First-principles data

Zn2MnTa2O8 (space group C2/c); r²SCAN+U; Neel temperature 3.4 K; mean field temperature 16 K; Curie Weiss temperature -20 K; magnon bandwidth 1.4 meV; fastest magnon speed 0.54 km/s; slowest magnon speed 0.22 km/s
MgAl4VO8 (space group R3m); r²SCAN+U; Neel temperature 4.8 K; mean field temperature 8.9 K; Curie Weiss temperature -16 K; magnon bandwidth 2.2 meV; fastest magnon speed 1.6 km/s; slowest magnon speed 0.26 km/s
Li2MnV(PO4)2 (space group P21/m); r²SCAN+U; Neel temperature 26 K; mean field temperature 46 K; Curie Weiss temperature -50 K; magnon bandwidth 8.1 meV; fastest magnon speed 2.1 km/s; slowest magnon speed 0.41 km/s
AgZn2WO6 (space group C2/m); DFT-r2SCAN; Neel temperature 13 K; mean field temperature 33 K; Curie Weiss temperature -34 K
Zr3Co2RuGa3 (space group P-62m); DFT-r2SCAN; Neel temperature 368 K; mean field temperature 481 K
Cs2PtO2 (space group I4/mmm); r²SCAN+rVV10; Neel temperature 3.6 K; mean field temperature 8.7 K; Curie Weiss temperature -13 K; magnon bandwidth 2.9 meV; fastest magnon speed 1.9 km/s
Sr2ZnIrO6 (space group P-1); DFT-r2SCAN; Neel temperature 60 K; mean field temperature 102 K; Curie Weiss temperature -225 K; magnon bandwidth 31 meV; fastest magnon speed 19 km/s; slowest magnon speed 6.4 km/s
Na2Co2(C2O4)3·2H2O (space group P21/c); r²SCAN+U+rVV10; Neel temperature 0.80 K; mean field temperature 16 K; Curie Weiss temperature -16 K; magnon bandwidth 1.7 meV; fastest magnon speed 0.80 km/s
Tl2PbRuF8 (space group P2/m); DFT-r2SCAN; Neel temperature 6.8 K; mean field temperature 12 K; Curie Weiss temperature -12 K; magnon bandwidth 3.3 meV; fastest magnon speed 2.8 km/s; slowest magnon speed 0.60 km/s
RbGdSe4 (space group P4/nbm); r²SCAN+rVV10; Neel temperature 2.1 K; mean field temperature 8.4 K; Curie Weiss temperature -16 K; magnon bandwidth 0.57 meV; fastest magnon speed 0.23 km/s
LaGdO2I2 (space group P4mm); r²SCAN+rVV10; Neel temperature 2.7 K; mean field temperature 5.9 K; Curie Weiss temperature -6.9 K
ZnGaVO4 (space group C2/m); r²SCAN+U (remark: Some of its fitted couplings may be false, so none of these values can be relied on); Neel temperature 28 K; mean field temperature 36 K; Curie Weiss temperature 6.7 K; magnon bandwidth 12 meV; fastest magnon speed 3.4 km/s; slowest magnon speed 1.9 km/s
Na2RuF6 (space group P42/mnm); DFT-r2SCAN; Neel temperature 0.60 K; mean field temperature 1.5 K; Curie Weiss temperature -1.9 K; magnon bandwidth 0.42 meV; fastest magnon speed 0.22 km/s
Ac2TiVS6 (space group P21/c); DFT-r2SCAN; Neel temperature 54 K; mean field temperature 80 K; Curie Weiss temperature -140 K; magnon bandwidth 20 meV; fastest magnon speed 14 km/s; slowest magnon speed 6.6 km/s
K3LiRhO4 (space group C2/c); DFT-r2SCAN; Neel temperature 6.5 K; mean field temperature 8.4 K; Curie Weiss temperature 0.13 K; magnon bandwidth 1.8 meV; fastest magnon speed 0.60 km/s; slowest magnon speed 0.44 km/s
MoCl3 (space group P-31c); r²SCAN+U+rVV10; Neel temperature 50 K; mean field temperature 104 K; Curie Weiss temperature -100 K; magnon bandwidth 18 meV; fastest magnon speed 7.1 km/s; slowest magnon speed 1.6 km/s
Fe2HBr6 (space group P-1); r²SCAN+U+rVV10; Neel temperature 32 K; mean field temperature 101 K; Curie Weiss temperature -120 K; magnon bandwidth 12 meV; fastest magnon speed 5.1 km/s; slowest magnon speed 1.6 km/s
NiAsF (space group P21); DFT-r2SCAN; Neel temperature 360 K; mean field temperature 556 K; Curie Weiss temperature -87 K; magnon bandwidth 320 meV; fastest magnon speed 84 km/s
VF2 (space group P42/mnm); r²SCAN+U; Neel temperature 4.1 K; mean field temperature 30 K; Curie Weiss temperature -20 K; vs experiment: Néel temperature 7 K, Curie-Weiss temperature -90 K (rutile, magnetic susceptibility)
MnPS3 (space group P-31m); DFT-r2SCAN; Neel temperature 122 K; mean field temperature 214 K; Curie Weiss temperature -252 K; magnon bandwidth 22 meV; fastest magnon speed 12 km/s; slowest magnon speed 2.1 km/s; vs experiment: MnPS3 (C2/m): Néel temperature 78 K, Curie-Weiss temperature -217 K, highest magnon energy 11.55 meV (at 1.8 K, by inelastic neutron scattering, on a single crystal)
CoF3 (space group I4/mcm); r²SCAN+U; Neel temperature 553 K; mean field temperature 802 K; Curie Weiss temperature -901 K; magnon bandwidth 104 meV; fastest magnon speed 34 km/s; vs experiment: CoF3 (rhombohedral): Néel temperature 460 K (G-type)
Sr2Ag2NiO2Se2 (space group I4/mmm); DFT-r2SCAN; Neel temperature 185 K; mean field temperature 443 K; Curie Weiss temperature -391 K; magnon bandwidth 136 meV; fastest magnon speed 57 km/s
Fe2NiAl4 (space group I4/mmm); DFT-r2SCAN; Neel temperature 1200 K; mean field temperature 1360 K; magnon bandwidth 489 meV; slowest magnon speed 110 km/s
Fe(TeO3)F (space group P21/c); r²SCAN+U; Neel temperature 35 K; mean field temperature 68 K; Curie Weiss temperature -112 K; magnon bandwidth 9.2 meV; fastest magnon speed 3.5 km/s; slowest magnon speed 0.97 km/s